Computed values

Within PBEsol on HSE06 bands with spin–orbit coupling, zinc-blende ZnSe (No. 216) (+3% biaxial strain in the (110) plane) is found to have an electron mobility at 300 K (mean over directions) of 716.5 cm²/(V s), an electron mobility at 300 K (in the strained plane, on average) of 726.8 cm²/(V s), an electron mobility at 300 K (normal to the strained plane) of 695.7 cm²/(V s), a hole mobility at 300 K (mean over directions) of 97.87 cm²/(V s), a hole mobility at 300 K (in the strained plane, on average) of 50.83 cm²/(V s) and a hole mobility at 300 K (normal to the strained plane) of 192.0 cm²/(V s). Experimentally, unstrained ZnSe (F-43m) has a hole mobility of 28 cm²/(V s) (298 K). Experimentally, unstrained ZnSe (sphalerite, F-43m) has an electron mobility of 540 cm²/(V s) (298 K).

orthorhombic Pt<sub>2</sub>SiTi (No. 26) was studied in PET-OMAD-S (machine-learned potential) (remark: without LO-TO splitting), where its highest zone-center phonon frequency equals 350 cm⁻¹.

SnO (C2/c) was studied in r²SCAN, averaged at 300 K, where its mean hole mass equals 0.51 mₑ.

monoclinic KLiO<sub>2</sub>Pb (No. 8) was studied in HSE06+D3, where its calculated least direct gap equals 3.76 eV and its density equals 5.78 g/cm³.

hexagonal Ba<sub>3</sub>CuSb<sub>3</sub>Zn (No. 174) was studied in r²SCAN with independent particles and HSE06's gap, where its absorption coefficient at 1550 nm equals 0.19 per μm.

Within r2SCAN, hexagonal BrLi<sub>3</sub>O<sub>4</sub>S (No. 186) is found to have a volume of 13.4 Å³ per atom.

Within PBEsol, trigonal Au<sub>3</sub>CsTe<sub>2</sub> (No. 164) (on the lattice of CsAu3Se2) is found to have a hole mass (harmonic mean over directions) of 0.314 m_e.

Within r²SCAN+rVV10, rhombohedral PTe<sub>3</sub> (No. 166) is found to have a density of 5.72 g/cm³, an energy above competing phases of 198 meV/atom, a cohesive energy of 2.57 eV/atom and a states at Fermi level of 0.42 per eV per atom.

hexagonal lead(II) iodide (No. 189) was studied in r²SCAN+rVV10, where its density equals 7.10 g/cm³, its energy above competing phases equals 84 meV/atom and its cohesive energy equals 2.65 eV/atom. Experiment gives PbI2 (P-3m1) a cohesive energy of 1.97 eV per atom. Experiment gives PbI2 (hexagonal, P-3m1) a density of 6160 kg/m³ (298 K).

cubic calcium fluoride (No. 225) (-2% biaxial strain in the (001) plane) was studied in PET-MAD-S 1.6 (machine-learned potential), where its volume equals 13.1 Å³ per atom. Experimentally, unstrained CaF2 (Fm-3m) has a volume of 13.58 Å³/atom (diffraction).

Within r²SCAN+rVV10 with independent particles and HSE06's gap, where absorption reaches 1 per μm, monoclinic As<sub>2</sub>IrReTe<sub>2</sub> (No. 4) (gap: HSE06, wavelength: 589, thickness: 500) (remark: by direct transitions alone, 0.33 eV above the indirect gap) is found to have a photon energy at which absorption reaches 1 per μm of 1.27 eV.

orthorhombic Bi<sub>3</sub>Ca<sub>2</sub>Cs<sub>3</sub>Sr (No. 59) was studied in r²SCAN+rVV10, where its net magnetic moment equals 0.00 μB per atom.